La6PdAg (I4/mmm) by r²SCAN → Re(ε) at 633 nm -6.8, imaginary permittivity ε″ at 633 nm 19
SrSnOTe (Pnma), at a temperature of 300 K by r2SCAN+rVV10 → heat-carrier mean free path (median) 12 nm, median group speed of heat-conducting phonon modes 1.8 km/s, median lifetime of the phonons responsible for heat conduction 6.7 ps
Pt5TlP (P4/mmm) by r²SCAN → plasma energy 3.52 eV, rms band velocity at the Fermi level 6.21 ×10⁵ m/s, ρλ 26.6 ×10⁻¹⁶ Ω m², lowest Drude plasma frequency 3.28 eV, highest plasma frequency ωp in any direction 3.94 eV, electrical resistivity times electron mean free path (ρ·λ) for transport along the best axis 20.9 ×10⁻¹⁶ Ω m²
hexagonal MnNiGa (P6_3/mmc) by r²SCAN → calculated electronic band gap 0.00 eV
TiGe2O6 (C2/c), holes by HSE06+SOC → Seebeck coefficient at 300 K and a carrier concentration of 1e+18 cm⁻³ 706 uV/K, Seebeck coefficient at 300 K and a carrier concentration of 1e+19 cm⁻³ 508 uV/K, Seebeck coefficient at 300 K and a carrier concentration of 1e+20 cm⁻³ 313 uV/K, Seebeck coefficient at 300 K and a carrier concentration of 1e+21 cm⁻³ 133 uV/K
Cs2GaH4F (P4/mmm) by HSE06 → cell volume per atom 20.7 Å³/atom
YAs on AlGaAs2(110) by r²SCAN → interface energy per unit area 0.59 J/m^2
CaAs2O6 (C2/m) by HSE06 → lowest Γ-point phonon frequency excluding acoustic modes (imaginary reported as negative) -203.7 cm^-1
CaAlB3O7 (Cmme) by r²SCAN → m*_DOS (electrons) 0.96 m_0, effective density of states in the conduction band at 300 K 2.4e+19 cm^-3, energy separation to the next conduction band 0.39 eV, hole mass 2.6 m_0, hole density-of-states effective mass 8.2 m_0, NV (300 K) 5.9e+20 cm^-3
Bi16Ti15VO56 (P-1) by HSE06 → calculated electronic band gap 2.82 eV
NaNb2O4(AsO4) (P2_1/c) by r²SCAN → energy above the ground-state hull 0.0 meV atom⁻¹, energy of cohesion 5.69 eV per atom, density 4.38 g/cm3
Si (C2/m), at 600 K by r²SCAN → cubic anharmonicity of the forces at classical thermal amplitudes as a percentage of the harmonic term 21, percentage of the inverse lifetime of heat-carrying phonons due to four-phonon collisions 12, percentage of κ_lat carried by phonon coherences 1
Na2Sn(C2O4)2 (C2/c), p-type carriers by r2SCAN+SOC → Seebeck coefficient at 600 K and a carrier concentration of 1e+18 cm⁻³ 776 uV/K, Seebeck coefficient at 600 K and a carrier concentration of 1e+19 cm⁻³ 578 uV/K, Seebeck coefficient at 600 K and a carrier concentration of 1e+20 cm⁻³ 379 uV/K, Seebeck coefficient at 600 K and a carrier concentration of 1e+21 cm⁻³ 175 uV/K
Sr3AlO4F (I4/mcm), temperature: 300 by PET-OMAD, anharmonic (SCPH), on a structure that the potential relaxed and DFT didn't → MLIP-based SCPH lowest static phonon frequency of the superlattice at 300 K 33 cm^-1, static ω of the softest cell-doubling phonon (T = 300 K, SCPH, ML potential) 33 cm^-1, anharmonicity measure σ including zero-point motion at 300 K from SCPH with a machine-learned potential 0.23, F_vib(300 K, SCPH, MLIP) 16.8 meV atom⁻¹, dynamical stabilization temperature (SCPH, machine-learned potential) 0.0 K, anharmonicity score at 300 K for classical nuclei from SCPH with an ML potential 0.22
NdMn4Al8 (I4/mmm), (101) surface by r²SCAN → surface energy σ 1.57 J/m^2
I4/mmm In(110) on R-3c MgCO3(10-14) by r2SCAN+rVV10 (remark: this method failed a lab check: work of separation) → separation work 0.278 J/m^2
chalcopyrite MgGeP2(001)/tetragonal AlInAs2(001) [zincblende (100)] by HSE06 (remark: not checked against measurements) → VBO (MgGeP2 relative to AlInAs2) -0.51 eV, CBO (MgGeP2 relative to AlInAs2) 0.16 eV
weberite-type La3NbO7 (Pnma) by r²SCAN → G_VRH 60.73 GPa, E_VRH 154.2 GPa, ν (Hill average) 0.270, longitudinal acoustic velocity (polycrystalline average) 5.573 km/s, aggregate shear-wave velocity VS 3.130 km/s [lab value: Poisson's ratio = 0.267 (polycrystal, 97.3% dense, ultrasonic pulse-echo)]
BaCaLaSbO6 (P-1) by r²SCAN → B0 128 GPa
In2TeSe2 (I4_1md), p-type carriers by HSE06+SOC → Seebeck coefficient at 300 K and a carrier concentration of 1e+18 cm⁻³ 434 uV/K, Seebeck coefficient at 300 K and a carrier concentration of 1e+19 cm⁻³ 244 uV/K, Seebeck coefficient at 300 K and a carrier concentration of 1e+20 cm⁻³ 102 uV/K, Seebeck coefficient at 300 K and a carrier concentration of 1e+21 cm⁻³ 59 uV/K
CsNbF6 (R-3), electrons by r2SCAN+SOC (remark: The electrons are so heavy that they may hop rather than move in bands, which the calculation assumes) → Seebeck coefficient at 900 K and a carrier concentration of 1e+18 cm⁻³ -880 uV/K, Seebeck coefficient at 900 K and a carrier concentration of 1e+19 cm⁻³ -682 uV/K, Seebeck coefficient at 900 K and a carrier concentration of 1e+20 cm⁻³ -483 uV/K, Seebeck coefficient at 900 K and a carrier concentration of 1e+21 cm⁻³ -283 uV/K
chalcopyrite CuAlTe2, neutral missing Cu atom (v_Cu), copper-rich environment by r2SCAN+rVV10 → formation energy 0.20 eV
Ag2GeS3 (P2_1/c) by HSE06 → calculated minimum direct band gap 2.22 eV, calculated band-gap energy (incl. SOC) 2.00 eV [lab value: Ag2GeS3 (Cmc21): smallest direct gap = 2.13 eV (powder, UV-vis diffuse reflectance), band gap = 2.04 eV (powder, UV-vis diffuse reflectance)]
Cd3Zn4Se7 (R3m), (0001)-plane biaxial strain: -2% by PBEsol → lowest Γ-point phonon frequency excluding acoustic modes (imaginary reported as negative) 20.56 cm^-1
SrInAs (P4/nmm) by r2SCAN+rVV10 → B0 37 GPa
FeCoGe4 (Cmmm) by HSE06 → density of electronic states g(E) within roughly 0.4 eV on either side of the Fermi level 0.165 states/eV per atom, spin polarization near the Fermi level 31.85 %, maximum atom-resolved spin moment 1.721 Bohr magnetons
SnTeO4 (Pnc2) by r²SCAN → calculated direct band gap with SOC 2.36 eV
MgHfPt2Sb2 (I-42d), holes by r2SCAN+SOC (remark: The undoped crystal's own electrons and holes change the coefficient by 10 μV/K or more up to 10¹⁹ per cm³ at 300 K, up to 10¹⁹ at 600 K and up to 10²⁰ at 900 K, and the second set's often at heavier doping and lower temperature too. Those values hang on the gap, and on giving electrons and holes the same relaxation time. HSE06 gives these bands a gap of 0.07 eV) → Seebeck coefficient at 900 K and a carrier concentration of 1e+18 cm⁻³ 35 uV/K, Seebeck coefficient at 900 K and a carrier concentration of 1e+19 cm⁻³ 81 uV/K, Seebeck coefficient at 900 K and a carrier concentration of 1e+20 cm⁻³ 181 uV/K, Seebeck coefficient at 900 K and a carrier concentration of 1e+21 cm⁻³ 86 uV/K
LaYMn2Si2C (Cm) by r²SCAN → elastic modulus c11 184 GPa, elastic modulus c12 44.4 GPa, elastic modulus c13 33.9 GPa, elastic modulus c22 184 GPa, elastic modulus c23 74.5 GPa, elastic modulus c33 151 GPa
Ba2SiTe4 (P2_1/m) by DD-RSH-CAM with spin-orbit coupling → calculated DD-RSH-CAM minimum direct gap minus fundamental gap 0.06 eV
Sr2InGaS5 (Cmc2_1), p-type carriers by HSE06+SOC → peak thermoelectric power factor per relaxation time at 300 K 8.4 ×10¹⁰ W/(m K² s)
Sc2CSe (P6_3/mmc) by r²SCAN → cell volume per atom 16.4 Å³/atom